Computed values

- TaV3C (space group No. 12): DFT (r2SCAN) net spin moment 0.00 μB/atom
- rutile SnO2 (space group No. 136), Vac_O–Vac_O center: hybrid DFT (HSE06) (remark: v_O–v_O(+4) may not be converged) charge-state transition level (4+/2+) referenced to the VBM 1.15 eV, charge-state transition level (4+/2+) under the CBM 1.69 eV
- Fe3Si (space group Fm-3m), -2.4% uniaxial strain along [001]: PBEsol+DMFT largest lasting magnetic moment of any d shell in the paramagnetic regime 2.273 Bohr magnetons, largest equal-time local magnetic moment of any d shell 2.559 Bohr magnetons
- Sr2Fe2OSe2F2 (space group No. 139), at 8 GPa: MACE-MPA-0 (machine-learned potential) lowest ω_opt(Γ) (< 0 if imaginary) 65.65 cm-1
- WC-type ZrTe (10-10) on top of tetragonal FeGa3 (001): r²SCAN+rVV10 closest atomic contact across the interface 2.76 Å, interface dipole barrier 0.545 eV
- LaBO3(101) slab (space group No. 62), top layer 2 O, then La: DFT (r2SCAN) surface energy per unit area 0.82 J/m²
- C8H10N2O6 (space group No. 1), -2.4% uniaxial strain along [100]: PET-MAD-S 1.6+D3(BJ) (machine-learned potential) cell volume per atom 9.0 Å³ per atom [measured: unstrained C8H10N2O6 (P1): volume 9.63 Å³/atom (293 K, diffraction)]
- Lu (space group P63/mmc): r²SCAN+D4 net spin moment 0.58 μB/atom
- CsK3Au2Bi2 (space group Pm): DFT-PBEsol (remark: doubtful) direction-averaged optical dielectric constant 9.070, static refractive index n(0) averaged over directions 3.012
- Sr2Zn6Ge3 (space group No. 189): DFT (r2SCAN) bare Drude plasma energy 2.92 eV, minimum principal-axis bare plasma energy ħω_p,min 1.97 eV, lowest plasmon energy 13.05 eV, interband transition threshold 0.43 eV, solar absorptivity of the opaque material 50 %, T_vis of a 10 nm film 18 %
- BaVO(H2PO4)(PO4)·H2O (space group No. 14): r²SCAN+U electron effective mass for density of states calculations 15 m0, 300 K effective density of conduction-band states NC 1.4e+21 cm⁻³, energy separation to the next conduction band of the same spin 0.00 eV, separation between Ec↑ and Ec↓ 0.75 eV, effective mass of holes 11 m0, mh* (DOS) 7.6 m0
- Na3Ca2PuO6 (space group No. 12): r²SCAN+U fully spin-polarised energy range at the top of the valence band 0.75 eV, spin splitting between the conduction band edges 0.40 eV
- monoclinic double perovskite Sr2CaMoO6, Li_Ca: hybrid DFT (HSE06) charge-state transition level (1+/1-) referenced to the VBM 1.18 eV, charge-state transition level (1+/1-) under the CBM 2.60 eV
- WZ GaAs: DFT (r2SCAN) volumetric mass density 5.28 g/cm^3, E_compound − E_competing phases 11 meV/atom, atomization energy per atom 3.30 eV per atom [measured: GaAs (F-43m): cohesive energy 3.26 eV per atom (bulk 3D crystal); GaAs (zincblende, F-43m): density 5.316 g/cm³ (300 K)]
- InSnF5 (space group Immm), +1.5% biaxial strain in the (001) plane, other dimensions held: DFT (r2SCAN) mean NN distance 2.061 Å, shortest F–X distance (X in the first shell) 1.938 Å, d_max from F to its first coordination shell 2.091 Å
- KAg2SbCl6 (space group No. 148): optB86b-vdW calculated min. direct gap 3.121 eV